Calculations on ReSTe in F-43m with PBEsol yield a longitudinal speed of sound in a polycrystal of 3.964 km/s, a transverse speed of sound in a polycrystal of 2.257 km/s and an elastic Debye temperature of 270.6 K.
With r2SCAN, we obtain for Ba2TaSbO6 in R3, No. 146 a mean electron mass of 1.36 electron masses.
With r2SCAN, we obtain for CoHF3·H2O in P1, No. 1 a density of 3.25 g/cm³, an energy above competing phases of 60 meV/atom and a cohesive energy of 3.77 eV/atom.
With r2SCAN, we obtain for AlReO4 in C2/m, No. 12 a density of 7.90 g/cm³, an energy above competing phases of 2 meV/atom, a cohesive energy of 6.13 eV/atom and a states at Fermi level of 0.17 per eV per atom.
With MACE-MPA-0+D3(BJ) (machine-learned potential), we obtain for antiperovskite Ca3SnO in Pm-3m, No. 221 (biaxially strained by +1.5% in the (001) plane) an energy relative to the unstrained cell of 3.617 meV/atom and a mean in-plane stress, positive in tension of 1.706 GPa.
With r2SCAN+U, we obtain for Ag3Mo2F20 in P4/m, No. 83 a volume of 22.7 Å³ per atom.
Calculations on RbFe(SeO3)2 in P63mc, No. 186 with r2SCAN+U yield a net moment of 0.00 μB per atom.
With r2SCAN, we obtain for Pd3Pb in I4/mmm, No. 139 an energy of formation of -0.28 eV per atom. Experimentally, Pd3Pb (Pm-3m) has a formation enthalpy of -118 kJ/mol (by direct synthesis calorimetry).
With DD-r2SCANH with spin-orbit coupling, we obtain for Cd2PI in P-42c, No. 112 a computed band gap of 2.16 eV.
With LAK, we obtain for SnSiO4 in I41md a computed smallest direct gap of 3.453 eV.
With rev-vdW-DF2, we obtain for a 2D sheet of VCrCl6 in R3, No. 146 (1L nanosheet) a cleavage energy of 0.22 J/m².
With PBE, we obtain for Zr2CH in Fd-3m a volume of 12.8 Å³ per atom.